Computed values

## dicopper selenide (Cu2Se) [P43212, tetragonal]
r²SCAN results
conduction-band effective mass parallel to the ab plane: 0.30 m_e
electron effective mass along c: 0.24 m_e

## Co2NiAl9 [Immm, orthorhombic]
r²SCAN results
enthalpy of formation: -0.37 eV/atom

## scheelite-type yttrium vanadate, conduction electrons
r2SCAN + SOC results
Seebeck coefficient α for a doping density of 1e+18/cm³ at room temperature: -716 μV/K
Seebeck coefficient α for a doping density of 1e+19/cm³ at room temperature: -518 μV/K
Seebeck coefficient α for a doping density of 1e+20/cm³ at room temperature: -324 μV/K
Seebeck coefficient α for a doping density of 1e+21/cm³ at room temperature: -160 μV/K

## Li3MnTeO6 [C2]
HSE results
computed electronic band gap: 3.58 eV

## Co4Rh5Pt [P-3m1, trigonal]
r2SCAN+DMFT at 600 K with a fixed double counting results
share of the density of states projected onto magnetic ions at the poorer gap edge in dynamical mean-field theory (0 if there is no gap or a wide band sets it): 0.00 %

## I-42d CdGeAs2(110) on P-4m2 AlInP2(100) [zincblende (110)], fit 3
r2SCAN+rVV10 with HSE06 band edges results
remark: this method missed its lab check
valence band offset of CdGeAs2 with respect to AlInP2: 0.77 eV
conduction band offset of CdGeAs2 with respect to AlInP2: -0.96 eV

## Hf3In2Ga [P21]
r²SCAN results
cell volume per atom: 20.6 Å³/atom

## β-cadmium tellurite
HSE06+D3 results
lattice constant a: 7.358 angstrom
b: 14.388 angstrom
length of lattice vector c: 10.954 angstrom
experiment: a = 7.458, b = 14.522, c = 11.046 Å (293 K, diffraction, on the paper's own axes)

## FeCoP [P-62m, hexagonal]
r2SCAN + SOC results
orbital contribution to the Co magnetic moment with spins oriented along the c axis: -0.007 μB
Co orbital moment for magnetization along the a axis: 0.001 μB

## inverse spinel nickel(II) aluminate [Imma, orthorhombic]
r2SCAN+U results
effective electron mass in the a direction: 3.0 m_e
b-axis electron effective mass: 5.6 m_e
electron effective mass along c: 12 m_e

## RuAgCu2(11-20) slab [P3m1, trigonal], d_slab = 5.3 Å
GGA-PBEsol results
magnetic moment: 0.00 Bohr magnetons per atom

## delafossite copper(I) gallium oxide [R-3m, rhombohedral], Ga_Cu, at the defect's most favorable μ limit
r2SCAN with HSE06 band edges results
remark: further charges may be stable
defect formation energy E^f for a mid-gap Fermi level: 3.05 eV

## Ca2N2Se [P-1, triclinic]
r²SCAN results
Se-site Vzz: 3.00 ×10²¹ V/m²
EFG asymmetry parameter η at the Se site: 0.38

## RbFeUS3 [Cmcm, orthorhombic]
r²SCAN results
spin polarisation of the current: -100 %

## NiGeF4 [Pmn21, orthorhombic]
r2SCAN+U shifted to the HSE06 gap results
RI at 589 nm (along a): 1.62
b-axis refractive index at 589 nm: 1.61
c-axis refractive index at 589 nm: 1.61

## CrSi/Si (111) Schottky contact, with Ti segregated at the interface
r2SCAN with HSE06 band edges results
remark: this method failed its lab check
electron injection barrier: 0.37 eV
hole injection barrier: 0.75 eV